{"formula": "Fe3Co3Si2", "sg": "R3m", "case": "(01-18) facet", "xc": "RPBE", "RPBE adsorption energy of O [eV]": -0.337}
{"formula": "NdZnSn", "sg": "P63/mmc", "case": "Sn-119 Moessbauer spectrometry", "xc": "r2SCAN", "Sn Mössbauer isomer shift with respect to CaSnO3 or SnO2 [mm/s]": 1.73, "tin quadrupole splitting Δ [mm/s]": 0.42, "electric field gradient Vzz at Sn [×10²¹ V/m²]": -5.08, "EFG asymmetry parameter η at the Sn site": 0.00}
{"formula": "Ba2Zn3Se5", "sg": "Cm", "xc": "r2SCAN", "ΔEf [eV per atom]": -1.4}
{"formula": "Heusler MnPd2In", "case": "biaxially strained by -0.75% in the (001) plane", "xc": "r²SCAN+SOC", "total magnetic moment per atom [μ_B/atom]": 1.1}
{"formula": "Fr2TlScCl6", "sg": "Fm-3m", "xc": "r2SCAN", "mean high-frequency relative permittivity": 3.072, "mean long-wavelength refractive index": 1.753, "refractive index difference ne − no": 0.000}
{"formula": "Co2Al2SnSi", "sg": "Imma", "xc": "MACE-MPA-0 (machine-learned potential)", "ΔEf [eV per atom]": -0.3}
{"formula": "MgRhPdCu", "sg": "F-43m", "xc": "r2SCAN", "C11 [GPa]": 173, "C12 [GPa]": 139, "C44 [GPa]": 91.7}
{"formula": "UH2Br", "sg": "R-3m", "xc": "r²SCAN+rVV10", "atomic volume [Å^3/atom]": 17}
{"formula": "BaCeO3(001) on top of InGaSb2(100) [zincblende (110)], fit 3", "xc": "r²SCAN+rVV10 with HSE06 band edges", "valence band offset of BaCeO3 with respect to InGaSb2 [eV]": -3.14, "conduction band offset of BaCeO3 with respect to InGaSb2 [eV]": 0.642}
{"formula": "BaCa2Ag", "sg": "P4/mmm", "xc": "r2SCAN", "cohesive energy (E_coh) [eV per atom]": 2.38, "theoretical density [g/cm³]": 3.57}
{"formula": "Sn5Bi", "sg": "P6/mmm", "xc": "r2SCAN", "N_5s(EF) of Sn in states/(eV·Sn atom)": 0.078, "N_5p(EF) of Sn in states/(eV·Sn atom)": 0.35, "N_6s(EF) of Bi in states/(eV·Bi atom)": 0.040, "N_6p(EF) of Bi in states/(eV·Bi atom)": 0.34}
{"formula": "half-Heusler MnPtSn", "xc": "BEEF-vdW, with its ensemble's spread", "ΔEf [eV per atom]": -0.3}
{"formula": "AuSnS2", "sg": "R-3m", "xc": "r²SCAN+rVV10", "minimum Au–S interatomic distance [Å]": 2.26, "minimum Sn–S interatomic distance [Å]": 2.71}
{"formula": "HfZrO4", "sg": "I41md", "xc": "r2SCAN", "E_coh with spin-orbit coupling [eV per atom]": 7.56}
{"formula": "NaCu2O2", "sg": "Pnma", "xc": "r²SCAN shifted to the HSE06 gap", "calculated absorption onset energy minus bandgap [eV]": 0.17, "direct-transition absorption onset at α = 10 × 10⁴ cm⁻¹ [eV]": 3.05, "direct-transition absorption coefficient α(589 nm) [per μm]": 0.00, "ideal solar cell efficiency for a 0.5 μm thick absorber with direct absorption only [%]": 7.0}
{"formula": "ScAl4N5", "sg": "Imm2", "xc": "PBEsol", "minimum optical phonon frequency ω_min at the Γ point (imaginary modes negative) [cm-1]": 156.2, "mean high-frequency relative permittivity": 5.265, "mean long-wavelength refractive index": 2.295, "experiment": "Al0.8Sc0.2N (wurtzite, P63mc): refractive index = 2.124 (film, at 1550 nm, in the basal plane, prism coupling)"}
{"formula": "Zr5Si3N", "sg": "P-31m", "xc": "HSE06", "density of states within about 0.4 eV of the Fermi energy [states/eV per atom]": 0.328}
{"formula": "zincblende InP", "case": "Ti interstitial migration, q=+4", "xc": "r2SCAN", "3D migration energy barrier Em [eV]": 2.20}
{"formula": "Hf3NiRh2Ga2Al", "sg": "Amm2", "xc": "r2SCAN", "average Hf Bader charge [e]": 1.64, "average Ni Bader charge [e]": -1.59, "average Rh Bader charge [e]": -2.03, "average Ga Bader charge [e]": -0.27, "average Al Bader charge [e]": 1.28}
{"formula": "TlZnInF6", "sg": "Imma", "xc": "r2SCAN", "electron effective mass m* [m_0]": 1.20}
{"formula": "amorphous Hf71Ti29 oxide", "xc": "r²SCAN+rVV10", "remark": "a learned potential made the glass; this method failed its lab check; its conductivities tend to be low", "thermal conductivity (Allen-Feldman, 100 K) [W/(m K)]": 0.397, "thermal conductivity (Allen-Feldman, 150 K) [W/(m K)]": 0.564, "thermal conductivity (Allen-Feldman, 200 K) [W/(m K)]": 0.694, "thermal conductivity (Allen-Feldman, 250 K) [W/(m K)]": 0.792, "thermal conductivity (Allen-Feldman, 400 K) [W/(m K)]": 0.953, "thermal conductivity (Allen-Feldman, 500 K) [W/(m K)]": 1.00}
{"formula": "Y3C4", "sg": "P4/mnc", "xc": "r2SCAN", "remark": "metallic, and in good metals electrons carry most of the heat", "Pugh's ductility index (B/G)": 1.59, "longitudinal acoustic velocity [km s⁻¹]": 6.66, "transverse sound velocity [km s⁻¹]": 3.90, "mean acoustic wave velocity [km s⁻¹]": 4.32, "TD [K]": 521, "κ_min [W/(m K)]": 1.3}
{"formula": "Sr2CaAu2", "sg": "P4/mbm", "case": "(101) facet, d_slab = 11.8 Å", "xc": "MACE-MPA-0 (machine-learned potential)", "surface energy per unit area [J m⁻²]": 0.5}
{"formula": "HoMoB4", "sg": "Pbam", "xc": "r2SCAN", "static dielectric constant": 36}